Calculated properties

## rhombohedral TeSe₂O₆ (#146)
r²SCAN+rVV10 results
Vzz(Te): 1.05 ×10²¹ V/m²
Te-site field-gradient asymmetry parameter: 0.00

## cubic Ru₃LaC (#221)
r²SCAN+rVV10 results
average volume per atom: 14.8 Å3/atom

## Ge2TeSe (Pm), Te on Se's site, in the growth that favours it most
r²SCAN+rVV10 with HSE06 band edges results
remark: Its formation energy is below zero at every Fermi level, so either the crystal takes up this defect in bulk, or a competing phase that would limit it isn't listed
E_f(q = 0, EF = E_VBM): -0.13 eV

## triclinic C₁₈H₁₄Cl₂OTi (#2)
r²SCAN + spin-orbit coupling results
r2SCAN gap with SOC: 2.38 eV

## monoclinic Zn₃Cr₄Sc₂C₃ (#15)
r2SCAN results
ρ × λ (worst axis): 101 ×10⁻¹⁶ Ω m²

## alpha-PbO2-type magnesium fluoride, carbon interstitial defect
r²SCAN, against HSE06's band edges results
donor ionization energy: 5.05 eV
acceptor level above the VBM: 7.22 eV
deepest defect level measured from the nearest band edge: 4.62 eV

## trigonal ZnBeMgSe₃ (#156), sheared by +3.6% between the [11̄00] and [0001] axes
r2SCAN results
static dielectric constant κ: 8.3

## tetragonal BiPb₂Eu (#123)
r²SCAN+rVV10 results
hyperbolic bandwidth: 0.00 eV
average interband contribution to Im(ε) in the 800–2500 nm range: 59

## BiSe2 (C2/m), O on Se's site, site 4i at 0.35 0 0.39, in the growth that favours it most
r²SCAN+rVV10 with HSE06 band edges results
E_f(q = 0, EF = E_VBM): 0.69 eV

## monoclinic Li₂WP₂O₈ (#14)
r²SCAN+U results
effective valence band density of states (300 K): 1.9e+20 cm⁻³
separation of the two highest valence bands in the VBM spin channel: 0.00 eV
energy distance to the opposite-spin VBM: 1.53 eV

## orthorhombic Zn₂RhSc (#59)
r2SCAN results
remark: metallic, and in good metals electrons carry most of the heat
B/G: 3.54
longitudinal sound velocity: 4.75 km/s
shear sound velocity: 2.15 km/s
Debye sound velocity vD: 2.43 km/s
ΘD: 292 K
minimum phonon thermal conductivity: 0.82 W m⁻¹ K⁻¹

## Y2PtCu (Pmn21)
r2SCAN results
plasma energy ħω_p: 3.42 eV
vF,rms: 3.86 ×10⁵ m/s
bulk resistivity × electron mean free path: 17.0 ×10⁻¹⁶ Ω m²
smallest principal plasma frequency: 3.09 eV
highest plasma frequency ωp in any direction: 3.69 eV
resistivity–mean free path product along the best axis: 14.0 ×10⁻¹⁶ Ω m²

## δ′-niobium nitride (#194), uniaxial strain ∥ [11̄00]: +0.75%
PBEsol results
lowest zone-centre optic mode frequency (negative when imaginary): 173.2 1/cm

## rhombohedral ZnPd₃Sb₈ (#148)
r2SCAN results
volume-normalised absorption cross-section of a small spherical particle in water over 400–700 nm: 10 μm²/μm³
volume-normalised absorption cross-section of a small spherical particle in water over 700–1350 nm: 3.7 μm²/μm³

## monoclinic ThCe₅N₆ (#12)
r2SCAN results
magnitude of the spin contribution to the cerium magnetic moment in the presence of SOC: 0.63 μ_B
net spin magnetisation including spin-orbit coupling: 3.75 μB per formula unit

## cubic GaFeCo₂ (#225)
r2SCAN results
Ga 4p PDOS per atom integrated over occupied states: 2.8
mean energy of the filled gallium 4p states measured from the Fermi level: -3.99 eV

## orthorhombic PdNa₂O₂ (#71), oxygen-site sulfur, growth conditions most conducive to defect formation
r²SCAN with HSE06 band edges results
E_f(q = 0, EF = E_VBM): 3.05 eV
E_f(q = -1, EF = E_VBM): 6.31 eV
E_f(q = -2, EF = E_VBM): 10.02 eV

## NiCdF6 (R-3), -2% uniaxial strain along [0001]
r2SCAN results
direction-averaged hole mass mh (harmonic mean): 4.372 mₑ
strain energy Es: 0.910 meV per atom
tension-positive uniaxial stress: -1.088 GPa

## TlNdP4O12 (P21/c)
r2SCAN results
NN P–O separation: 1.49 Å
NN Nd–O separation: 2.39 Å
NN Tl–O separation: 2.77 Å

## tetragonal Ga₄InPd₃Ca₂ (#115)
r2SCAN results
Fermi-level DOS projected onto Ca 3d orbitals (per eV per Ca atom): 0.40
Fermi-level DOS projected onto Pd 4d orbitals (per eV per Pd atom): 0.25
Fermi-level DOS projected onto In 5s orbitals (per eV per In atom): 0.039
Fermi-level DOS projected onto In 5p orbitals (per eV per In atom): 0.29
Fermi-level DOS projected onto Ga 4s orbitals (per eV per Ga atom): 0.057
Fermi-level DOS projected onto Ga 4p orbitals (per eV per Ga atom): 0.55

## orthorhombic MoTiNb₂ (#35)
MACE-MPA-0 (machine-learned potential) results
shear modulus (VRH average): 33.41 GPa
Hill-averaged Young's modulus: 93.78 GPa
Hill-averaged Poisson ratio: 0.404
longitudinal sound speed in the polycrystalline material: 5.109 km/s
speed of sound (shear waves, polycrystal): 2.055 km/s
θD from the mean sound velocity: 267.9 K
measured: MoTiNb2 (alloy, Im-3m): Debye temperature 322 K (calorimetric, T^3 term of low-temperature heat capacity)

## tetragonal PtNi₄Y₂Ge₃ (#115)
r2SCAN results
Vzz(Y): -1.38 ×10²¹ V/m²
Y-site field-gradient asymmetry parameter: 0.84

## tetragonal LiSiBO₄ (#82)
r2SCAN results
E_f: -2.77 eV/atom

## rhombohedral TiHfCN (#160)
r2SCAN results
average Hf Bader charge: 2.08 e
average Ti Bader charge: 1.83 e
average C Bader charge: -2.06 e
average N Bader charge: -1.86 e

## cubic In₇Hg (#225)
r2SCAN results
E_f: 0.00 eV/atom

## TlHgPuBr6 (P-31c)
r²SCAN+U results
average Tl Bader charge: 0.74 e
average Hg Bader charge: 0.80 e
average Pu Bader charge: 1.96 e
average Br Bader charge: -0.58 e

## monoclinic MgGeF₄ (#5)
HSE06 results
electronic dielectric constant: 2.35
n: 1.53
birefringence Δn: 0.047
sub-bandgap reflectance: 0.044
electronic part of the polarisability (αel): 6.09 Å³ per formula unit

## cubic V₂TiO₇ (#205), neutral oxygen vacancy, Wyckoff position 24d at (0.06, 0.69, 0.4), in the O-rich limit
r2SCAN results
E_f: 4.23 eV

## monoclinic TiMnCa₂O₆ (#14), temp. 300 K
r²SCAN+U results
lattice component of thermal conductivity (κl): 7.0 W m⁻¹ K⁻¹
lattice thermal conductivity without isotope scattering: 7.1 W m⁻¹ K⁻¹
lattice contribution to the thermal conductivity with 100 nm grains: 5.1 W m⁻¹ K⁻¹
phononic thermal diffusivity: 2.4 mm²/s
heat capacity at constant volume (Cv): 2.97 MJ/(m³ K)
heat-capacity-weighted anharmonic phonon linewidth as a percentage of frequency: 2.0

## monoclinic WNb₉ (#11)
r2SCAN results
Nb 4d PDOS per atom integrated over occupied states: 4.2
mean energy of the filled niobium 4d states measured from the Fermi level: -1.70 eV
W 5d PDOS per atom integrated over occupied states: 4.9
mean energy of the filled tungsten 5d states measured from the Fermi level: -1.96 eV

## 28.9Al₂O₃·27.3In₂O₃·43.8SnO₂ glass
r²SCAN+rVV10 results
remark: a learned potential made the glass
material density: 5.726 g/cm^3
modulus of elasticity in tension: 132.453 GPa
avg. CN of cations: 5.330
mean nearest-neighbour bond distance: 2.021 Å
energy of formation from the elements: -2.277 eV/atom

## Li2IrCl6 (R-3), sheet, 2 layers
HSE06 results
remark: doubtful
CBM depth below vacuum: 6.88 eV